With r2SCAN, we obtain for H3LaRh (No. 221) an atomic volume of 10.9 Å3/atom.
With r²SCAN+U, we obtain for F2Mn3O2 (No. 74) an atomic volume of 12.9 Å3/atom.
With PBE, we obtain for BiCa3Cl3 (No. 221) a crystal density of 3.28 g/cm³, a formation energy with respect to competing phases of 71 meV atom⁻¹ and a cohesion energy of 3.60 eV atom⁻¹.
With r²SCAN+rVV10, we obtain for Cd2IP3 (No. 15) a theoretical band gap of 1.40 eV. Experiment gives Cd2IP3 (C2/c) a band gap of 1.74 eV (powder).
Calculations on SrAlSbTe4 (P21/m) with r2SCAN yield a crystal density of 4.81 g/cm³, a formation energy with respect to competing phases of 83 meV atom⁻¹ and a cohesion energy of 3.19 eV atom⁻¹.
With MS2, we obtain for AlAu2Ti (No. 225) (in the unit cell of ScAu2Al) an electronic DOS in a window of about ±0.2 eV centered on the Fermi energy of 0.463 states/eV per atom.
Calculations on MgRh4Al3 (P4/mmm) with r2SCAN yield a crystal density of 7.92 g/cm³, a formation energy with respect to competing phases of 12 meV atom⁻¹, a cohesion energy of 5.33 eV atom⁻¹ and a D(E_F) of 0.17 per eV per atom.
Calculations on Ti2CH (No. 156) with r2SCAN yield a formation energy per atom of -0.79 eV atom⁻¹.
Calculations on BF7KSb (No. 160) with HSE06 yield a theoretical smallest valence-to-conduction band separation at the same k-point of 6.98 eV.
With r2SCAN, we obtain for NaCeMo2O8 (I-4) a crystal density of 4.93 g/cm³, a formation energy with respect to competing phases of -44 meV atom⁻¹ and a cohesion energy of 5.86 eV atom⁻¹.
Calculations on fluorite-type H2La (No. 225) (+1% (001) biaxial strain) with PBEsol yield a crystal density of 5.303 g/cm³, a mean nearest-neighbour distance of 2.429 Å, a shortest bond length from La to its first coordination sphere of 2.429 Å, a maximum first-shell bond length around lanthanum of 2.429 Å and a relative change in the (001) interplanar spacing of -1.228 %. In the lab, unstrained H2La (fcc, Fm-3m) shows a density of 5.14 g/cm³.
Calculations on Ca3Ga2Os2Si4 (No. 71) with r2SCAN yield a crystal density of 5.89 g/cm³, a cohesion energy of 4.80 eV atom⁻¹ and a D(E_F) of 0.39 per eV per atom.
Calculations on half-Heusler ZrNiGe (F-43m) with PBEsol (remark: doubtful) yield a mean high-frequency relative permittivity of 20.52, a mean phonon thermal conductivity κ_ph at a temperature of 300 K of 19.83 W m⁻¹ K⁻¹, a lattice thermal conductivity (κ_xx + κ_yy + κ_zz)/3 at 300 K with one isotope per element of 22.84 W m⁻¹ K⁻¹ and an isotropically averaged refractive index n(λ → ∞) of 4.530.
With r2SCAN, we obtain for EuNBr (C2/m) a crystal density of 5.77 g/cm³ and a cohesion energy of 4.30 eV atom⁻¹.
Calculations on B6Cs2O12Pb (No. 167) with HSE06 yield a theoretical band gap of 4.78 eV.
Calculations on PPbPt2Y (No. 129) with PET-MAD-S 1.6 (machine-learned potential) yield an atomic volume of 20.5 Å3/atom.
With r²SCAN+rVV10, we obtain for Cs2I6LaLi (No. 164) a crystal density of 4.46 g/cm³, a formation energy with respect to competing phases of 13 meV atom⁻¹ and a cohesion energy of 3.31 eV atom⁻¹. Experiment gives Cs2I6LaLi (elpasolite, Fm-3m) a density of 4.3 g/cm³ (approximate value, Ce-doped).
With PBEsol, we obtain for As2BaPb2 (No. 164) (in the unit cell of BaCd2As2) a mean nearest-neighbour distance of 2.897 Å and a mean bond length between the Pb site and its 4 nearest neighbours of 2.963 Å.
With EAM (force field), we obtain for the (100) facet of D023 Al3Zr (4.0 Å slab) a surface energy of 1.09 J m⁻².
Calculations on Pa3S4Sc (No. 221) with r2SCAN yield a crystal density of 8.86 g/cm³, a formation energy with respect to competing phases of 29 meV atom⁻¹, a cohesion energy of 6.17 eV atom⁻¹ and a D(E_F) of 1.15 per eV per atom.
With r²SCAN+rVV10, we obtain for CuI5TeW3 (No. 2) a net magnetization of 0.00 μB per atom.
Calculations on CaFH (No. 62) with HSE06 yield a theoretical smallest valence-to-conduction band separation at the same k-point of 6.05 eV.
With r2SCAN, we obtain for FNTa (No. 9) a net magnetization of 0.00 μB per atom.
With PBEsol, we obtain for AgCuSn (F-43m) a lowest Γ-point phonon frequency excluding acoustic modes (imaginary reported as negative) of 121.4 cm-1, an electron-phonon coupling constant λ of 0.351 and an electron mean free path λ (300 K) of 15.07 nm.